Calculations on Bi6La5Sr [C2/m] with r2SCAN+rVV10 yield a modulus of rigidity of 23.0 GPa, an elastic modulus (E) of 59.7 GPa, a Poisson ratio of 0.30, a volumetric mass density of 7.67 g/cm³, a bulk modulus B of 48.7 GPa and an A^U of 2.6.

With DFT-r2SCAN, we obtain for SrRh2Sb2 [I4/mmm] a volume-specific absorption cross-section σ_abs/V of a small sphere in H₂O (400–700 nm) of 22 μm²/μm³ and a volume-specific absorption cross-section σ_abs/V of a small sphere in H₂O (700–1350 nm) of 7.7 μm²/μm³.

Calculations on Ca2HfP4Zr [P2/m] (cell parameters taken from Sr2HfZrP4) with BEEF-vdW yield a computed energy band gap of 0.00 eV.

With DFT-r2SCAN, we obtain for Nb3AlC [Cmcm] a mean Bader effective charge QB of Nb of 0.79 e, a mean Bader effective charge QB of Al of -0.47 e and a mean Bader effective charge QB of C of -1.90 e.

With r2SCAN with HSE06 band edges, we obtain for an O monovacancy in monoclinic strontium metaniobate (4e site (0.25, 0.14, 0.37)) (remark: further charges may be stable) an ε(+/2+) − Ev of 4.08 eV.

Calculations on NbS (niobium(II) sulfide) [P-6m2] (under biaxial strain of -1% in the (10-10) plane) with DFT-HSE06 yield a lowest ω_opt(Γ) (< 0 if imaginary) of 381.6 cm^-1.

Calculations on Li3TaO4 (trilithium tantalate) [C2/m] with DFT-r2SCAN yield a minimum Ta–O interatomic distance of 1.94 angstrom and a minimum Li–O interatomic distance of 1.98 angstrom.

Calculations on Co at an interstitial site in a-O0.6364Zr0.1818Al0.1818 (mean value for the sites sampled) with DFT-HSE06 (remark: this method failed its lab check; a learned potential made the glass) yield a U_eff (q = +2) of 2.30 eV and a U_eff (q = +1) of 1.00 eV.

With DFT-r2SCAN, we obtain for Hf2In4Y [I4/mmm] an absorptive part of the interband relative permittivity at 0.5 eV of 45, an absorptive part of the interband relative permittivity at 0.75 eV of 46, an absorptive part of the interband relative permittivity at 1 eV of 33, an absorptive part of the interband relative permittivity at 1.25 eV of 24, an absorptive part of the interband relative permittivity at 1.5 eV of 17 and an absorptive part of the interband relative permittivity at 2 eV of 16.

With DFT-r2SCAN, we obtain for TaPt4Zn3 [P4/mmm] a heat of formation of -0.65 eV per atom.

Experiment gives unstrained Pt3Ti (Pm-3m) a volume of 14.80 Å³/atom (diffraction). With DFT-HSE06, we obtain for Cu3Au-type Pt3Ti (-1% [001] uniaxial strain) an average volume per atom of 14.9 A^3/atom.

Calculations on ErFe6Ge6 [P6/mmm] with DFT-r2SCAN yield a bulk modulus B of 130 GPa.

Calculations on CuPd6Pt [P4/mmm] with DFT-r2SCAN yield an electronic density of states N(EF) with SO coupling of 1.32 per eV per atom.

Calculations on RbPaCl6 [R-3m] with r2SCAN+rVV10 yield an energy above the ground-state hull of 14 meV per atom, a cohesive energy of the solid of 4.21 eV per atom, a volumetric mass density of 3.54 g/cm³ and a formation energy per atom including spin-orbit coupling of -2.280 eV per atom.

With PBEsol+DMFT, we obtain for AsMoPTa [Imm2] (+0.75% [100] uniaxial strain) a long-time d-shell moment in the paramagnet (maximum over sites) of 0.055 μB, a largest instantaneous d-electron local moment of 1.738 μB and a quasiparticle mass renormalization of 1.053.

Calculations on SrLaIn2As3 [P3m1] with DFT-r2SCAN yield a total magnetic moment per atom of 0.00 Bohr magnetons per atom.

With r2SCAN+rVV10, we obtain for C4H10DyN3O12 [P-1] an electron effective mass along a direction 19° from [11−1] of 20 m₀.

With HSEsol+SOC, we obtain for a (001)-oriented GeWZr surface [Pnma] (t_film = 12.4 Å) a near-Fermi-level density of states (DOS, window half-width ≈ 0.2 eV) of 0.411 states/eV per atom.

With DFT-PBEsol, we obtain for Ag3Zr2 [P4/nmm] (+2% biaxial strain in (100), no Poisson relaxation) a near-Fermi-level density of states (DOS, window half-width ≈ 0.2 eV) of 0.632 states/eV per atom, a strain energy per atom of 11.70 meV per atom and a mean in-plane stress σ∥ (positive = tensile) of 4.774 GPa.

Calculations on BC3Zr3 [P4/mmm] with DFT-HSE06 yield a lowest ω_opt(Γ) (< 0 if imaginary) of 143.0 cm^-1.

With DFT-HSE06, we obtain for AuCs2H5 [I4mm] (under biaxial strain of -3% in the (001) plane) a me* of 0.70 m₀.

With r2SCAN+rVV10, we obtain for C6H18I6N2Pb [P21/c] a C44 of 6.9 GPa, a C55 of 6.2 GPa, a C66 of 5.9 GPa, a C15 of 3.3 GPa, a C25 of 0.6 GPa and a C35 of 0.4 GPa.

Calculations on S3TeTi2 [P3m1] with r2SCAN+rVV10 yield a lowest ω_opt(Γ) (< 0 if imaginary) of 31.43 cm^-1.

With DFT-r2SCAN, we obtain for sulvanite-type copper tantalum selenide [P-43m] a minimum Ta–Se interatomic distance of 2.44 angstrom and a minimum Cu–Se interatomic distance of 2.45 angstrom.